First-principles data

Ca2CuO2Cl (R-3m) by r2SCAN → electron density of states mass 3.1 m_e, effective density of conduction states at 300 K 1.4e+20 per cm³, distance to the next conduction band 1.75 eV, hole mass 19 m_e, hole density of states mass 34 m_e, effective density of valence states at 300 K 5.1e+21 per cm³
GeO2 (I-42d) by r2SCAN → isochoric specific heat at 298 K 0.498 J/(g K)
BaSr2As2 (P-3m1), at 300 kelvin by r2SCAN+rVV10 → cubic forces at classical thermal displacements percent of harmonic 19, four phonon percent of heat carrying phonons scattering 8, tunnelling percent of conductivity 5
wurtzite GaN (P63mc), In on Ga's site next to Zn on Ga's site by HSE06 (remark: shallow levels aren't counted) → highest stable charge 0 e, lowest stable charge -1 e
Sn(100) (I4_1/amd) contact to Sr4As2O(110) (I4/mmm) by r2SCAN+rVV10 with HSE06 band edges (remark: this method failed a lab check: a barrier's change between two metals on one substrate) → electron barrier 0.732 eV, hole barrier 1.02 eV
RbMoH2Cl8 (P-1) by r2SCAN+U+rVV10 → Curie temperature 5.6 K, mean field temperature 11 K, Curie Weiss temperature 11 K, magnon bandwidth 11 meV, spin wave stiffness 17 meV Å², exchange stiffness 0.02 pJ/m
Ti2VO5 (C2/c) by r2SCAN+U → hole mass (at 16° from the normal to the bc plane) 10 m_e, hole mass (along b) 15 m_e, hole mass (at 16° from c) 21 m_e
Zr5CoPt2 (Pbam) by r2SCAN → states at the Fermi level per eV per atom of its element (Zr 4d) 0.96, states at the Fermi level per eV per atom of its element (Co 3d) 0.32, states at the Fermi level per eV per atom of its element (Pt 5d) 0.22
Cu2SbTe (P-6m2) by MACE-MPA-0 (machine-learned potential) → bulk modulus 67 GPa
K2Ac2US6 (C2/m) by r2SCAN+rVV10 → energy above hull 92 meV/atom, cohesive energy 5.13 eV/atom, density 4.56 g/cm³, formation energy with spin-orbit coupling -2.040 eV/atom
Pt3AgZn4 (Pmmm) by r2SCAN → reflectance (450 nm) 50 %, reflectance (550 nm) 60 %, reflectance (633 nm) 67 %, reflectance (650 nm) 68 %
Sc2WFe3 (P6_3/mmc) by r2SCAN → sizes of spin moments (with spin-orbit coupling, Fe) 2.27 μB
Rb3SeS2 (P-62m) by r2SCAN+rVV10 → formation energy -1.1 eV/atom
2H-plumbous iodide, electron carriers by HSE06 with spin–orbit coupling → Seebeck coefficient at 600 K (doping 1e+18 per cm³) -507 μV/K, Seebeck coefficient at 600 K (doping 1e+19 per cm³) -312 μV/K, Seebeck coefficient at 600 K (doping 1e+20 per cm³) -144 μV/K, Seebeck coefficient at 600 K (doping 1e+21 per cm³) -38 μV/K
demicheleite-(Br) (bismuth thiobromide) by optB88-vdW → volume 28 Å³/atom [expt.: volume 26.00 Å³/atom (diffraction)]
Ba4N2IBr (R-3m) by r2SCAN+rVV10 → distance to the next valence band 0.01 eV